Simulation summary

1. CoIrMgTi (F-43m, No. 216), 193Ir nuclear gamma resonance (NGR) spectrum: DFT (r2SCAN) isomer shift against Ir metal (Ir) 1.51 mm/s
2. Zr3SnB (Cmcm): DFT (r2SCAN) calculated band gap with spin-orbit coupling 0.00 eV
3. B4Ta3 (Immm, No. 71), [001] axis strained uniaxially by -1.5%: DFT (r2SCAN) volume 10.2 Å³/atom [expt.: unstrained B4Ta3 (Immm): volume 10.30 Å³/atom (diffraction)]
4. NaCmSiO4 (Pnma): DFT (r2SCAN) energy above hull 6 meV/atom, cohesive energy 6.06 eV/atom, density 6.15 g/cm³, net moment 0.00 μB per formula unit, formation energy with spin-orbit coupling -3.064 eV/atom
5. As4BeGe2Zn (I-42m, No. 121): r2SCAN+rVV10 mean linear thermal expansion at 300 K in the full quasi-harmonic approximation by r2SCAN 6.9 10⁻⁶/K, share of the positive part of the expansion at 300 K that modes with a negative Grüneisen parameter cancel, by r2SCAN 3 %
6. MgPtRhSn (I-4m2, No. 119): DFT (r2SCAN) resistivity times mean free path along worst axis 21.8 ×10⁻¹⁶ Ω m²
7. GaRu2Sc (P4/mmm, No. 123): DFT (r2SCAN) states at the Fermi level per eV per atom of its element (Sc 3d) 0.23, states at the Fermi level per eV per atom of its element (Ru 4d) 1.33, states at the Fermi level per eV per atom of its element (Ga 4s) 0.018, states at the Fermi level per eV per atom of its element (Ga 4p) 0.25
8. Ca5In4Mg (P4/mmm, No. 123): DFT (r2SCAN) permittivity at 633 nm (ε1) -6.7, permittivity at 633 nm (ε2) 12
9. amorphous Hf73Lu16Al11 oxide: r2SCAN+rVV10 (remark: a learned potential made the glass) electronic dielectric constant 4.15, static dielectric constant 17.9
10. HgZn2S2Se (R3m): Stillinger-Weber (force field) lowest optical phonon at the zone centre (negative if imaginary) 58.98 cm⁻¹
11. MnSi2V (F-43m, No. 216): DFT (r2SCAN) (remark: doubtful) density of states within about 0.2 eV of the Fermi level 0.655 states/eV per atom, mean Fermi velocity 3.399 10⁵ m/s, spin polarisation near the Fermi level 55.02 %, largest spin moment on one atom 2.461 μB
12. C11b PdTi2, ε_biax = +0.75% in the (110) plane: DFT-PBEsol lowest optical phonon at the zone centre (negative if imaginary) 150.8 cm⁻¹
13. Ag2CoSiTe4 (I-42m, No. 121), ε_biax = +0.8% in the (001) plane: DFT (r2SCAN) strain normal to the (001) plane -0.968 %
14. Ga2IrRhY2 (Pmc2_1, No. 26): DFT (r2SCAN) reflectance (450 nm) 49 %, reflectance (550 nm) 51 %, reflectance (633 nm) 49 %, reflectance (650 nm) 49 %
15. C13H9CuN3O3S2 (P-1, No. 2): r2SCAN+rVV10 electron mass (at 9° from the normal to the bc plane) 36 m_e
16. La2CoC4 (Ibam): DFT (r2SCAN) magnetisation 0.080 T, spin polarisation at Fermi level 12 %
17. Ba2OSe (Pnma, No. 62): r2SCAN+rVV10 shifted to the HSE06 gap onset of direct absorption at 1 per μm 3.16 eV, calculated onset above band gap 0.18 eV, onset of direct absorption at 10 per μm 3.77 eV, direct absorption at 589 nm 0.00 per μm, efficiency of an ideal solar cell 0.5 μm thick by direct absorption 2.8 %
18. a-Sr0.8La0.2O0.8N0.2 in contact with MoS2 monolayer: dielectric-dependent PBE0 (remark: a learned potential made the glass; this method failed its lab check) calculated insulator gap 2.095 eV
19. monoclinic Ba2BiO6Ta, V_{O}, Wyckoff position 8j (0.03, 0.27, 0.31): hybrid DFT (HSE06) (remark: further charges may be stable; The perfect crystal gains by a distortion that a defect or a carrier set off in another calculation, so it is probably unstable at 0 K, and these numbers are for the undistorted form) transition level above valence band (+2/0) 2.13 eV, transition level below conduction band (+2/0) 1.40 eV
20. Ga2PdRhSr (P4/nmm, No. 129): DFT (r2SCAN) states at the Fermi level 0.50 per eV per atom
21. In3Sc12Sn (P4/mmm, No. 123): DFT (r2SCAN) elastic constant (C11) 106 GPa, elastic constant (C12) 46.7 GPa, elastic constant (C13) 47.2 GPa, elastic constant (C33) 105 GPa, elastic constant (C44) 52.1 GPa, elastic constant (C66) 51.6 GPa
22. ordered SnTe0.25Se0.25S0.5 (P2/m, No. 10): r2SCAN+rVV10 bulk modulus 55 GPa
23. Al2CrS4 (P-1, No. 2): r2SCAN with spin–orbit coupling magnetic anisotropy constant 0.41 MJ/m³, magnetic anisotropy energy 0.32 meV per magnetic atom
24. B2Ba2MnO6 (R-3m, No. 166): r2SCAN+U electron density of states mass 0.50 m_e, effective density of conduction states at 300 K 9e+18 per cm³, distance to the next conduction band of its spin 0.24 eV, hole mass 2.1 m_e, hole density of states mass 3.7 m_e, effective density of valence states at 300 K 1.8e+20 per cm³